First-principles data

Compound	Space group	System	experimental value	Functional	Atomic volume [Å3/atom]
Ta3Te	Pm-3n	-	-	r2SCAN+SOC	18
Ba3ScAlO6	Cmcm	-	-	SevenNet-0 (machine-learned potential)	16
CuAu-ordered CuInS2	P-4m2	-	CuInS2 (I-42d): volume 21.04 Å³/atom (diffraction)	HSEsol	21
LaY2Co2B2O3	I4/mmm	-0.5% biaxial strain in the (001) plane	-	DFT-r2SCAN	13